Within r2SCAN+U shifted to the HSE06 gap, rhombohedral Ba2FeWO6 (space group R-3m, No. 166) is found to have a theoretical absorption onset relative to the band gap of 0.07 eV, a direct-transition absorption onset at α = 10 × 10⁴ cm⁻¹ of 2.65 eV, an α_dir(589 nm) of 0.00 per μm and a η_max of an ideal 0.5 μm thick solar cell (direct transitions only) of 13.5 %.
rhombohedral CsAcSeTe (space group R3m, No. 160) was studied in r²SCAN, where its frequency of the lowest Γ-point optical mode (negative values denote imaginary frequencies) equals 47.73 1/cm, its mean high-frequency relative permittivity equals 4.782, its polarization-averaged long-wavelength refractive index equals 2.187 and its linear birefringence (e-ray index minus o-ray index) equals -0.203.
Within r²SCAN, rhombohedral Ba2FeIr3O12 (space group R-3m, No. 166) is found to have an E_f of -1.47 eV/atom.
triclinic Al4Se4BrClI2 (space group P1, No. 1) was studied in LAK (remark: doubtful), where its hole effective mass m_h* harmonically averaged over directions equals 0.766 mₑ.
triclinic Fe2B2O5 (space group P-1, No. 2) was studied in LDA, where its theoretical E_g^dir equals 0.32 eV. In the lab, it shows a band gap of 3.6 eV (absorption edge from diffuse reflectance).
trigonal ZnCrTeO6 (space group P-31c, No. 163) was studied in r²SCAN, where its volume per atom equals 10.8 Å³ per atom.
CrV(P2O7)2 (space group P1) was studied in Boltzmann equation in r2SCAN+U (remark: without scattering by spins), where its lattice thermal conductivity anisotropy κ_max/κ_min at 600 K (r2SCAN+U, BTE) equals 1.56, its lattice thermal conductivity along the least conductive direction at 600 K (BTE, r2SCAN+U) equals 1.75 W/(m·K) and its average lattice thermal conductivity at 600 K (r2SCAN+U) equals 2.14 W/(m·K).
monoclinic Ta9Nb2 (space group C2/m, No. 12) was studied in r²SCAN (remark: metallic, and in good metals electrons carry most of the heat), where its B/G equals 3.26, its speed of longitudinal sound waves equals 4.28 km s⁻¹, its speed of sound (transverse waves) equals 2.00 km s⁻¹, its mean sound velocity v_m equals 2.25 km s⁻¹, its θ_D equals 255 K and its glass limit of κ_lat equals 0.67 W/(m·K).
Cu3Au-type LiAu3 was studied in r²SCAN, where its DOS at the Fermi level (SOC included) equals 0.29 per eV per atom.
Within r²SCAN, monoclinic YRh2In2 (space group P2_1/m, No. 11) is found to have a density of states at the Fermi energy of 0.56 per eV per atom.
orthorhombic CsErZnSe3 (space group Cmcm, No. 63) was studied in HSE, where its E_f equals -1.61 eV/atom.
Within vdW-DF3-opt1, orthorhombic Ru5RhAl6 (space group Cmmm, No. 65) is found to have a volume per atom of 13.2 Å³ per atom.
Within r2SCAN+rVV10, monoclinic CsBa2Br5 (space group P2_1/c, No. 14) is found to have a root mean square displacement (RMSD) of Br along the crystallographic a axis at 298 K of 0.146 angstrom, a √⟨u_b²⟩ of Br at 298 K of 0.148 angstrom and a √⟨u_c²⟩ of Br at 298 K of 0.163 angstrom.
A (001)-oriented surface of orthorhombic BaTeS3 (space group Pnma, No. 62) was studied in r2SCAN+rVV10, where its surface formation energy equals 0.41 J/m^2.
A (110)-oriented surface of YAP (YAlO3) (top layer O, then half a plane of O and Y, from the bulk band edges) was studied in r²SCAN, where its surface ionization energy equals 7.00 eV.
cubic Rh2ZnIn (space group Fm-3m, No. 225) was studied in r²SCAN, where its lightness (L*) equals 78, its a* equals -2, its b* equals 3 and its C* value in CIELAB color space equals 4.
Within r2SCAN+rVV10, orthorhombic LaAg5Te4 (space group Immm, No. 71) is found to have an E_above_hull of 84 meV/atom, a crystal binding energy relative to isolated atoms of 3.47 eV/atom, a density ρ of 7.14 g/cm³ and a formation energy per atom including spin-orbit coupling of -0.450 eV/atom.
Within r2SCAN+rVV10, C14H26N2O10 (space group P1) is found to have an effective mass m_n* for electrons 15° away from [101] of 22 mₑ and an effective mass m_n* for electrons 23° away from [1−10] of 49 mₑ.
monoclinic ordered Zr0.5Ti0.5O2 (space group Pc, No. 7) was studied in LDA, where its theoretical band gap equals 2.85 eV. As measured, Zr0.5Ti0.5O2 (alloy, Pbcn) has a band gap of 3.65 eV (diffuse reflectance at room temperature).
Within r²SCAN, cubic NbFe4Co (space group F-43m, No. 216) is found to have a nearest-neighbour Fe–Fe distance of 2.37 angstrom, a shortest Fe–Co distance of 2.78 angstrom and a shortest Nb–Fe distance of 2.78 angstrom.
Within HSE, neutral Y on the Zn site in tetragonal Y3Zn2Ga (space group P4/mmm, No. 123) (24-atom cell) is found to have an electronic DOS in a window of about ±0.4 eV centered on the Fermi energy of 0.696 states/eV per atom.
AlVO3 (space group C2/c) was studied in r2SCAN+U, where its density ρ equals 4.04 g/cm³ and its decomposition energy ΔE_d (compound minus competing phases) equals 22 meV/atom.
Within r²SCAN, tetragonal YPd4Au2 (space group I4/mmm, No. 139) is found to have an average imaginary part of the interband relative permittivity (800–2500 nm) of 42.
rhombohedral Nd3Pt2 (space group R-3, No. 148) was studied in r²SCAN, where its reflection dip wavelength λ_dip equals 410 nm and its reflectivity at the dip wavelength equals 37 %.
A (0001)-oriented surface of trigonal Pt13Ag2Au3B2 (space group P31m, No. 157) (slab: large) was studied in RPBE, where its RPBE-calculated carbon adsorption energy ΔE_C* equals 1.73 eV, its CH3 adsorption energy (RPBE) equals 0.73 eV and its energy of adsorption of C minus that of CH3 using the Hammer–Hansen–Nørskov revised PBE (RPBE) functional equals 1.00 eV.
Within r²SCAN, monoclinic Pd8Pt2Cu (space group C2/m, No. 12) is found to have a bulk resistivity times mean free path along the axis where the product is largest of 10.2 ×10⁻¹⁶ Ω m² and a spin polarization of the current of 23 %.
Within r2SCAN + spin-orbit coupling, electrons in BaPd(PO4)2 (space group C2/m) (remark: The undoped crystal's own electrons and holes change the coefficient by 10 μV/K or more up to 10¹⁸ per cm³ at 900 K, and the second set's often at heavier doping and lower temperature too. Those values hang on the gap, and on giving electrons and holes the same relaxation time. r2SCAN usually makes a gap too narrow. HSE06 gives these bands a gap of 2.62 eV) is found to have a S at carrier concentration 1e+18 cm⁻³ and T = 300 K of -682 uV/K, a S at carrier concentration 1e+19 cm⁻³ and T = 300 K of -484 uV/K, a S at carrier concentration 1e+20 cm⁻³ and T = 300 K of -289 uV/K and a S at carrier concentration 1e+21 cm⁻³ and T = 300 K of -116 uV/K.
Within r2SCAN + spin-orbit coupling, electrons in CaAl2As2O7 (space group R32) is found to have a maximum power factor divided by relaxation time at room temperature of 15 ×10¹⁰ W/(m K² s), a maximum power factor divided by relaxation time at 600 K of 28 ×10¹⁰ W/(m K² s) and a maximum power factor divided by relaxation time at 900 K of 35 ×10¹⁰ W/(m K² s).
tetragonal Ag8In (space group I4/mmm, No. 139) was studied in r²SCAN, where its elastic tensor component C11 equals 151 GPa, its elastic tensor component C12 equals 59.5 GPa, its elastic tensor component C13 equals 87.0 GPa, its elastic tensor component C33 equals 121 GPa, its elastic tensor component C44 equals 41.0 GPa and its elastic tensor component C66 equals 12.2 GPa.
BaIr2PdGa4 (space group R-3m) was studied in r²SCAN, where its bulk elastic modulus equals 94 GPa.
cubic Fe3Ga (space group Pm-3n, No. 223) was studied in PBEsol+SOC, where its magnetization M equals 1.67 μB/atom.
Within r²SCAN, hexagonal Sc2GeS (space group P6_3/mmc, No. 194) is found to have a frequency of the lowest Γ-point optical mode (negative values denote imaginary frequencies) of 73.88 1/cm.